Calculated properties

At the r2SCAN meta-GGA level, orthorhombic Ti$_2$MoAlN$_2$ (Imm2) shows a DOS within ~0.2 eV of E$_F$ of 0.628 states/eV per atom.
At the HSE06 hybrid DFT level, trigonal Cs$_3$Bi$_2$Br$_9$ (P-3m1) (+1.5% biaxial strain in the (0001) plane) shows a (0001) out-of-plane strain of -1.056 %.
According to r2SCAN meta-GGA, orthorhombic HfVTi$_2$N$_4$ (Pmm2) has an electron-phonon coupling parameter of 0.705 and an electronic MFP λ$_e$ (T = 300 K) of 2.518 nm.
At the r2SCAN meta-GGA level, tetragonal CoPt$_6$Al (P4/mmm) shows a magnetic polarization J of 0.35 T and a spin polarisation at the Fermi level of 3 %.
According to DFT (PBEsol), YHfAg4 (Cmmm) has a lowest optical phonon frequency at Γ (imaginary shown as negative) of 25.68 cm-1, an electron-phonon coupling parameter of 0.145 and an electronic MFP λ$_e$ (T = 300 K) of 15.21 nm.
According to r2SCAN meta-GGA, orthorhombic Ca$_3$Zn (Pnma) has a reflectance at 450 nm of 66 %, a reflectance at 550 nm of 71 %, a reflectance at 633 nm of 74 % and a reflectance at 650 nm of 75 %.
According to r2SCAN meta-GGA, a triclinic Lu$_7$SnW$_{11}$SbO$_{48}$(010) slab (P1) has a surface energy σ of 0.46 J m⁻².
At the r2SCAN meta-GGA level, rhombohedral SrMgSSe (R3m) shows a lowest optical phonon frequency at Γ (imaginary shown as negative) of 117.5 cm-1, an average κ$_L$ at 300 K of 2.472 W/mK, a lattice thermal conductivity perpendicular to the c axis at 300 K of 2.309 W/mK, a lattice thermal conductivity in the c direction at 300 K of 2.798 W/mK and an average κ$_L$ at 300 K (isotopically pure) of 2.496 W/mK.
At the r2SCAN meta-GGA level, cubic Fe$_3$Pt (Fm-3m) shows a N(E$_F$) of 0.58 per eV per atom.
According to r2SCAN+rVV10, CaCl2·6H2O (P321) has a Bader volume averaged over Ca sites of 11.6 Å3, a Bader volume averaged over O sites of 16.9 Å3, a Bader volume averaged over H sites of 2.1 Å3 and a Bader volume averaged over Cl sites of 31.4 Å3.
According to r2SCAN meta-GGA, hexagonal CaRh$_3$B$_2$ (P6/mmm) has a resistivity at 300 K with current parallel to a of 11 micro-ohm cm and a c-axis resistivity at 300 K of 7.1 micro-ohm cm.
At the r2SCAN+rVV10 level, orthorhombic NbIrTe$_4$ (Pmn2$_1$) (no spin) shows a calculated density of 8.27 g/cm3, a cohesive energy per atom of 4.52 eV/atom and a density of states at the Fermi energy of 0.103 per eV per atom.
At the r2SCAN+rVV10 level, monoclinic BaIn$_3$Bi$_2$ (C2/m) shows a N(E$_F$) of 0.49 per eV per atom.
According to r2SCAN meta-GGA, hexagonal PuIr$_6$Si$_4$ (P-6m2) has an average partial charge on plutonium by Bader partitioning of 1.60 e, an average partial charge on iridium by Bader partitioning of -1.05 e and an average partial charge on silicon by Bader partitioning of 1.18 e.
At the HSE06 hybrid DFT level, triclinic Ba$_2$Mg$_7$F$_{18}$ (P-1) shows a calculated smallest valence-to-conduction band separation at the same k-point of 9.63 eV and a calculated band gap including spin-orbit coupling of 9.62 eV.
At the r2SCAN+U level, Mn3O4F2 (P21/c) shows a magnetic polarization J of 1.38 T and a spin polarisation at the Fermi level of 100 %.
At the HSE06+D3(BJ) level, rhombohedral Sn$_2$GeSe$_6$ (R-3) shows a lowest optical phonon frequency at Γ (imaginary shown as negative) of 60.19 cm-1.
According to r2SCAN+U, BiCu3Fe4O12 (Im-3) has a shear modulus G of 98 GPa and a Young's modulus of elasticity of 254 GPa.
At the DFT (PBEsol) level, TlCu3O2 (P2) (at 20 GPa) shows an average volume per atom of 11.6 Å^3/atom.
At the a hybrid's calculation of manganese's light (HSE06 ΔSCF on r2SCAN+U's structure, scaled to measurement) level, monoclinic Ba$_2$Mg$_3$F$_{10}$ (C2/m) shows a luminescence energy of divalent manganese of 2.017 eV.
According to r2SCAN and r2SCAN+rVV10, CaMgP2Se6 (R3) has a largest linear electro-optic coefficient of 1.64 pm/V, a maximum electro-optic figure of merit n³r of 25.9 pm/V and a maximum n³r/ε with ε along the applied field of 2.71 pm/V.
At the r2SCAN meta-GGA level, orthorhombic La$_3$In$_4$ (Cmcm) shows a reflectance at 450 nm of 48 %, a reflectance at 550 nm of 53 %, a reflectance at 633 nm of 55 % and a reflectance at 650 nm of 55 %.
According to HSE06 hybrid DFT, C$_\text{i}$ in non-crystalline O-Sr-Ti (20 at.% Sr and 20 at.% Ti, balance O) (mean over sites) (remark: this method failed its lab check; a learned potential made the glass) has a (2+/-) charge transition level above the VBM of 3.67 eV, a (2+/-) charge transition level below the CBM of 1.14 eV, a (+/2-) charge transition level above the VBM of 3.70 eV and a (+/2-) charge transition level below the CBM of 1.11 eV.
According to r2SCAN on a learned potential's paths, oxygen vacancy diffusion in orthorhombic LaScO$_3$ (ion charge: -2, path: the easiest) has an E$_m$ of 0.54 eV.
According to r2SCAN meta-GGA, HfZrTiNi2Pd2As4 (Pm) has a Bader volume averaged over Hf sites of 13.3 Å3, a Bader volume averaged over Zr sites of 14.1 Å3, a Bader volume averaged over Ti sites of 10.6 Å3, a Bader volume averaged over Ni sites of 12.6 Å3, a Bader volume averaged over Pd sites of 18.4 Å3 and a Bader volume averaged over As sites of 20.8 Å3.
According to r2SCAN+rVV10, triclinic C$_6$H$_{17}$Cl$_2$N$_3$O$_5$Pt (P-1) has an average electron effective mass of 23.00 m₀.
At the r2SCAN meta-GGA level, monoclinic Ca$_2$LaRuC$_4$ (C2/m) shows a real part of the dielectric constant at a wavelength of 633 nm of 8.9 and an imaginary part of the dielectric constant at a wavelength of 633 nm of 9.8.
At the r2SCAN meta-GGA level, Cd substituting for Mg in BaMg2Ag4 (I4/mmm) (1 in 8) shows a lattice parameter a of 7.359 Å, a c-axis lattice parameter of 5.782 Å, a ⟨d$_{NN}$⟩ (dopant site, 10-fold coordination) of 3.029 Å and an atomic volume change ΔΩ/Ω$_0$ of -0.138 %.
At the r2SCAN meta-GGA level, hexagonal LaAuGe (P6$_3$mc) shows a square root of the c-axis mean-square displacement (MSD) of La at 298 K of 0.087 Å, a La RMS displacement ⊥ c at 298 K of 0.092 Å, a square root of the c-axis mean-square displacement (MSD) of Au at 298 K of 0.112 Å, an Au RMS displacement ⊥ c at 298 K of 0.086 Å, a square root of the c-axis mean-square displacement (MSD) of Ge at 298 K of 0.127 Å and a Ge RMS displacement ⊥ c at 298 K of 0.080 Å.
At the r2SCAN meta-GGA level, Ag2ZnAlS4 (I-4) shows an unscreened plasma energy of the conduction electrons of 1.84 eV, a smallest principal Drude plasma energy ħω_p of 1.65 eV, a lowest plasmon energy ħω_pl of 16.24 eV, a solar absorptance of an opaque sample of 80 %, a visible light transmittance of a 10 nm film of 90 % and a width of the hyperbolic frequency range of 0.00 eV.
According to r2SCAN meta-GGA, TaFe2Ru (P4mm) has an average volume per atom of 13.8 Å^3/atom.
According to r2SCAN meta-GGA, cubic MnAuZn$_2$ (F-43m) has an average volume per atom of 15.0 Å^3/atom.